Calculated properties

A native germanium interstitial in Ge1 Te4 Y4 (#12) was studied in r2SCAN+rVV10 with HSE06 band edges (remark: further charges may be stable), where its transition level above valence band (+2/+1) equals 0.14 eV, its transition level below conduction band (+2/+1) equals 0.03 eV, its transition level above valence band (+1/0) equals 0.17 eV and its transition level below conduction band (+1/0) equals 0.01 eV.

NbWCo (Imma) was studied in r2SCAN, where its formation energy equals 0.06 eV per atom.

Within r2SCAN+rVV10, F1 Mn1 Se1 (#156) (remark: has imaginary modes; without LO-TO splitting) is found to have a highest zone-center phonon of 313 cm⁻¹.

Ba2 Cl1 In1 O3 (#129) (300 K) was studied in r2SCAN, where its lattice thermal conductivity within one 100 nm grain (a) equals 2.2 W/(m K), its lattice thermal conductivity within one 100 nm grain (b) equals 2.2 W/(m K) and its lattice thermal conductivity within one 100 nm grain (c) equals 0.72 W/(m K).

Fe1 Mn2 O6 W1 (#1) (300 K) was studied in r2SCAN+U, where its lattice thermal conductivity within one 100 nm grain (a) equals 2.6 W/(m K), its lattice thermal conductivity within one 100 nm grain (b) equals 2.4 W/(m K) and its lattice thermal conductivity within one 100 nm grain (c) equals 2.2 W/(m K).

Within r2SCAN+rVV10, Na2LaNdSe4 (P2/m) is found to have an electron mass (at 14° from c) of 0.53 m_e, an electron mass (along b) of 0.56 m_e and an electron mass (at 14° from the normal to the bc plane) of 0.67 m_e.

Within r2SCAN shifted to the HSE06 gap + spin-orbit coupling, Bi1 Ca2 Nb1 O6 (#36) is found to have an onset of direct absorption at 1 per μm of 4.53 eV, a calculated onset above band gap of 0.60 eV, an onset of direct absorption at 10 per μm of 4.90 eV, a direct absorption at 589 nm of 0.00 per μm and an efficiency of an ideal solar cell 0.5 μm thick by direct absorption of 0.0 %.

Ca1 N1 Te1 (#14) was studied in r2SCAN+rVV10, where its nearest neighbours (N–N) equals 1.10 Å, its nearest neighbours (Ca–N) equals 2.72 Å and its nearest neighbours (Ca–Te) equals 3.13 Å.

Within PBEsol+D3(BJ), wurtzite cadmium(II) selenide is found to have a volume of 27.1 Å³ per atom. In the lab, CdSe (P63mc) shows a volume of 28.05 Å³/atom (diffraction).

Within r2SCAN + spin-orbit coupling, L12 LuAl$_3$ (#221) (remark: The undoped crystal's own electrons and holes change the coefficient by 10 μV/K or more up to 10²¹ per cm³ at 300 K, up to 10²¹ at 600 K and up to 10²¹ at 900 K, and the second set's often at heavier doping and lower temperature too. Those values, of which some even have their sign reversed, hang on the overlap, and on giving electrons and holes the same relaxation time. r2SCAN can close a real gap. HSE06 gives these bands no gap) is found to have a undoped Seebeck coefficient with scattering by density of states (300 K) of 5 μV/K, a undoped Seebeck coefficient with scattering by density of states (600 K) of 4 μV/K and a undoped Seebeck coefficient with scattering by density of states (900 K) of 3 μV/K.

O18 Ru3 Sr6 Ti1 V1 (#146) was studied in r2SCAN, where its density equals 5.65 g/cm³ and its cohesive energy equals 5.61 eV/atom.

indium trifluoride (#204) was studied in r2SCAN, where its energy above hull equals 7 meV/atom, its cohesive energy equals 4.06 eV/atom and its density equals 4.44 g/cm³. Experimentally, InF3 (R-3c) has a cohesive energy of 4.31 eV per atom (heats of formation). Experimentally, InF3 (hexagonal, R-3c) has a density of 4.39 g/cm³ (298 K).

Within r2SCAN+rVV10, RbUTaS6 (P312) is found to have an electrons per atom (filled shells, Rb 4p) of 6.0, a band centre from the valence band top (filled shells, Rb 4p) of -9.75 eV, an electrons per atom (filled shells, U 6d) of 2.9, an electrons per atom (filled shells, U 5f) of 2.8, a band centre from the valence band top (filled shells, U 5f) of -1.02 eV and an electrons per atom (filled shells, Ta 5d) of 3.5.

The (111) facet of lacunar spinel GaTa$_4$Se$_8$ (Ta-terminated, with 3 Se beneath and, on the other side, Ga-terminated, with Se beneath) was studied in r2SCAN, where its mean surface energy equals 0.56 J/m² and its mean tensile surface stress averaged over directions equals -0.2 N/m.

Within r2SCAN, Al1 Co1 Ir1 Ti1 (#216) (at p = 16 GPa) is found to have a volume of 12.6 Å³ per atom.

Hf1 Pb1 Se4 Tl2 (#15) was studied in r2SCAN + spin-orbit coupling, where its r2SCAN gap with the coupling equals 0.57 eV.

Ge1 Pt1 Zn1 (#216) was studied in r2SCAN, where its interband ε2 (0.5 eV) equals 17, its interband ε2 (0.75 eV) equals 44, its interband ε2 (1 eV) equals 27, its interband ε2 (1.25 eV) equals 17, its interband ε2 (1.5 eV) equals 9.0 and its interband ε2 (2 eV) equals 4.5.

Within r2SCAN, B2 O6 Sn1 Zr1 (#148) is found to have a nearest neighbours (B–O) of 1.38 Å, a nearest neighbours (Zr–O) of 2.10 Å and a nearest neighbours (Sn–O) of 2.55 Å.

strontium tin oxide (#74) was studied in r2SCAN, where its shear modulus equals 73.0 GPa, its Young's modulus equals 190 GPa, its Poisson ratio equals 0.30, its density equals 6.37 g/cm³, its hydrostatic bulk modulus equals 162 GPa and its universal anisotropy index equals 0.42. In the lab, SrSnO3 (perovskite, Pnma) shows a density of 6.434 g/cm³ (from unit-cell volume).

Within r2SCAN+rVV10, rhodium diantimonide (#58) is found to have a volume of 22.0 Å³ per atom. Experimentally, RhSb2 (P21/c) has a volume of 21.58 Å³/atom (diffraction).

Within PBEsol, Au2 Cu3 Sn1 (#12) ((010) in-plane biaxial strain of -2%) is found to have a lowest optical phonon at the zone centre (negative if imaginary) of 70.87 cm⁻¹.

Within r2SCAN, Ga3 Nb1 Rh4 (#51) is found to have a permittivity at 633 nm (ε1) of 6.0 and a permittivity at 633 nm (ε2) of 19.

perovskite LuGaO$_3$ (#62) was studied in r2SCAN, where its electron effective mass equals 0.41 electron masses.

Within r2SCAN, Ge1 Mg1 O4 Zn1 (#91) is found to have a r2SCAN gap without the coupling of 3.53 eV.

Fm-3m Ag(110) on F-43m InP(110) was studied in r2SCAN+rVV10 (remark: this method failed a lab check: work of separation), where its work of separation equals 1.35 J/m².

Within r2SCAN, Li1 Na1 Pa1 S3 (#11) is found to have a sizes of spin moments (with spin-orbit coupling, Pa) of 0.80 μB.

Within r2SCAN+U, the (10-14) surface of ZnMn3O7 (R-3) (ending in half a plane of O over O, half a plane of Zn, Mn, half a plane of O and Mn) is found to have a filled surface states above valence top of 0.28 eV, an empty surface states below conduction bottom of 0.62 eV and a tensile surface stress averaged over directions of -0.2 N/m.

Within r2SCAN, Co1 Ga5 Yb1 (#123) is found to have a rms displacement along one axis at 298 K (Yb) of 0.066 Å, a rms displacement along one axis at 298 K (Co) of 0.071 Å and a rms displacement along one axis at 298 K (Ga) of 0.089 Å.

Within r2SCAN, the (010) facet of Ba9 O25 Pb16 S14 Se2 Ti2 Zr6 (#42) is found to have a surface ionization energy of 4.35 eV.

Ti3Cu4Si2 (P-62m) was studied in r2SCAN, where its states at the Fermi level equals 0.45 per eV per atom.

Within r2SCAN with HSE06 band edges, O vacancy in Lu6WO12 (R-3) (site 18f at 0.03 0.22 0.4) (remark: further charges may be stable) is found to have an emission width at 300 K (hole capture at charge +1) of 0.67 eV.

Within r2SCAN+rVV10, F-43m BN(110) on R-3m Sb2Te3(0001) is found to have a work of separation of 0.35 J/m², a shortest distance across of 3.23 Å and an interface dipole of 0.23 eV.